Crystal & Space group & System & expt. & Functional & Result \\
\hline
Gd2RuPd & P4/mmm & - & - & r²SCAN & largest atomic moment 7.10 μB; magnetisation 1.96 T; size of the spin polarisation at Fermi level 13 %; lead of parallel spins over the best other order 8 meV per magnetic atom \\
rhombohedral C & R$\bar{3}$m & - & C (Fd-3m): volume 5.67 Å³/atom (293 K, diffraction) & r²SCAN+rVV10 & volume 9 Å³ per atom \\
monoclinic Zn$_2$Cu$_2$O$_3$ & C2 & N$_\text{O}$ center & - & the study of a defect (r²SCAN, against HSE06's band edges) & defect's formation energy in mid-gap, under the growth that favours it 2.47 eV; peak energy of the acceptor's emission 0.77 eV; defect's classical barrier to capture 0.30 eV \\
anti-CdCl2-type Cs$_2$O & - & - & - & GGA-PBEsol & bulk modulus 6 GPa \\
tetragonal TiHfO$_4$ & I$\bar{4}$m2 & (100) slab, 3.9 Å thick & - & HSE03 & surface ionization energy 8.2 eV \\
hexagonal FrAs$_4$O$_6$Cl & P6/mmm & - & - & r²SCAN+rVV10 & energy of formation -1.5 eV per atom \\
Li2Cr3SbO8 & P4332 & - & - & r²SCAN+U & density 4.71 g/cm³; energy above competing phases 5 meV/atom \\
tetragonal SrCsTeCl & P4/nmm & - & - & r²SCAN & electronic permittivity 3.76 \\
delafossite AgInO2 & R-3m & - & volume 14.63 Å³/atom (diffraction) & SCAN & volume 15 Å³ per atom \\
beta-NaN$_3$ & - & at a pressure of 3 GPa & - & PET-OMat-S (machine-learned potential) & volume 14 Å³ per atom \\
rock-salt TaC & - & at a pressure of 10 GPa & TaC (NaCl type, Fm-3m) at ambient pressure: resistivity 30 μΩ cm & GGA-PBEsol & resistivity at 300 K 13 μΩ cm \\
Y2Se3 & Cmmm & - & Y2Se3 (Fddd): density 5.13 g/cm³ & r²SCAN+rVV10 & density 4.90 g/cm³; cohesive energy 5.35 eV/atom; states at Fermi level 0.123 per eV per atom \\
orthorhombic CrKPO$_4$ & Fdd2 & - & - & r²SCAN+U+rVV10 & largest atomic moment 3.11 μB; magnetisation 0.00 T; lead of parallel spins over the best other order -1 meV per magnetic atom \\
rhombohedral W$_2$Fe$_2$Sr$_3$O$_{12}$ & R3 & element: Fe & - & r²SCAN & range of the isomer shifts of ⁵⁷Fe's sites 0.01 mm/s; quadrupole splitting of ⁵⁷Fe 0.26 mm/s \\
tetragonal RuTiGe & P4/nmm & - & - & PET-MAD-S 1.6 (machine-learned potential) & lowest optical phonon at the zone centre (negative if imaginary) 145.9 cm⁻¹ \\
monoclinic VBeCaN$_3$ & P2$_1$ & - & - & HSE & calculated least direct gap 2.98 eV; density 3.51 g/cm³ \\
trigonal ZnMgSe$_2$ & P3m1 & -0.5% biaxial strain parallel to (0001) & - & DFT-LDA & hole mass (harmonic mean over directions) 0.329 m_e; energy relative to the unstrained cell 0.423 meV/atom; mean in-plane stress, positive in tension -0.530 GPa \\
triclinic Mn$_3$Li$_5$O$_8$ & P1 & - & - & r²SCAN & density 4.08 g/cm³; energy above competing phases 23 meV/atom; cohesive energy 4.74 eV/atom \\
Ba in 30 nm of Ga24In12N36 & - & - & - & VASP (HSE06 on PBE+U geometries) & level above the valence edge 1.067 eV; barrier to electron capture 0.125 eV; log10 of the SRH lifetime -8.42 s; log10 of the internal quantum efficiency at 10 A/cm² -0.868 % \\
cubic TiC & - & +2.4% biaxial strain parallel to (001) & unstrained TiC (Fm-3m): volume 10.13 Å³/atom (diffraction) & GGA-PBEsol & volume 10 Å³ per atom \\
orthorhombic BaGe$_6$ & Cmcm & - & - & r²SCAN & net moment 0.0 μB per atom \\
triclinic W$_2$TbNaO$_8$ & P1 & - & - & r²SCAN & volume 13 Å³ per atom \\
monoclinic Bi$_2$AgSe$_3$Cl & P2$_1$/m & - & volume 25.25 Å³/atom (diffraction) & r²SCAN+rVV10 & volume 25 Å³ per atom \\
orthorhombic RhLuC$_2$ & Amm2 & - & - & r²SCAN, quasi-harmonic to first order & mean linear thermal expansion at 300 K by r2SCAN 9.1 10⁻⁶/K; mean linear thermal expansion from 300 to 1000 K by r2SCAN 10.1 10⁻⁶/K; mean Grüneisen parameter at 300 K by r2SCAN 1.60; thermal pressure coefficient at 300 K by r2SCAN 4.05 MPa/K \\
hexagonal Tc$_2$ReC & P$\bar{6}$m2 & - & - & r²SCAN & shear modulus 206 GPa; Young's modulus 521 GPa \\
YAsOCl & P-3m1 & - & - & r²SCAN+rVV10 & net moment 0.0 μB per atom \\
monoclinic I & C2/m & - & - & r²SCAN+D3 & energy of formation 0.0 eV per atom \\
orthorhombic CdBaS$_2$ & Pnma & - & - & r²SCAN+rVV10 & density 4.95 g/cm³; energy above competing phases 12 meV/atom; cohesive energy 4.06 eV/atom \\
cubic RhCoFeGe & F$\bar{4}$3m & - & - & r²SCAN & largest atomic moment 3.27 μB; magnetisation 1.29 T; size of the spin polarisation at Fermi level 44 %; lead of parallel spins over the best other order 45 meV per magnetic atom \\
monoclinic VSrLiO$_4$ & P2$_1$ & - & - & r²SCAN+rVV10 & volume 13 Å³ per atom \\
tetragonal FeGeAs$_2$ & I$\bar{4}$2d & - & - & r²SCAN & energy of formation 0.0 eV per atom \\
hexagonal W$_2$CSi & P$\bar{6}$m2 & - & - & GGA-PBEsol & volume 12 Å³ per atom \\